Calculated properties

PdZrSb (Pnma) was studied in r²SCAN+rVV10, where its formation energy equals -0.82 eV atom⁻¹.
Within r²SCAN, Ti2LaRbO6 (Amm2) is found to have a formation energy of -3.30 eV atom⁻¹.
LaOs3Al2 (P6/mmm) was studied in PBE, where its formation energy equals -0.21 eV atom⁻¹.
Within r²SCANh, Cu3Ag5S4 (P2/m) is found to have a formation energy of -0.20 eV atom⁻¹.
In3Au2 (C2/m) was studied in PBEsol, where its formation energy equals -0.12 eV atom⁻¹.
Within r²SCAN, Ir2CrMnO5F3 (Pmn21) is found to have a formation energy of -1.85 eV atom⁻¹.
Within r²SCAN+D4, ZrTe2 (P63mc) is found to have a formation energy of -1.06 eV atom⁻¹. Experimentally, ZrTe2 (P-3m1) has a formation enthalpy of -294.1 kJ/mol (powder, 298.15 K, fluorine combustion calorimetry).
NaSbB2O6 (R-3) was studied in r²SCAN, where its formation energy equals -2.21 eV atom⁻¹.